trigonal CsNi2CoO6 [P-31m] (temperature: 300) was studied in Boltzmann equation in r2SCAN+U, where its Tr(κph)/3 at 300 K from the phonon Boltzmann equation at the r2SCAN+U level equals 46.01 W/(m K) and its wave-like tunneling fraction of the lattice thermal conductivity at 300 K from the Boltzmann transport equation with r2SCAN+U equals 1 %.
hexagonal NaCoO2 [P63/mmc] (temperature: 300) was studied in Boltzmann equation in r2SCAN+U, where its Tr(κph)/3 at 300 K from the phonon Boltzmann equation at the r2SCAN+U level equals 37.07 W/(m K) and its wave-like tunneling fraction of the lattice thermal conductivity at 300 K from the Boltzmann transport equation with r2SCAN+U equals 1 %. As measured, NaCoO2 (R-3m) has a thermal conductivity of 37 W/(m K) (in the basal plane, 300 K).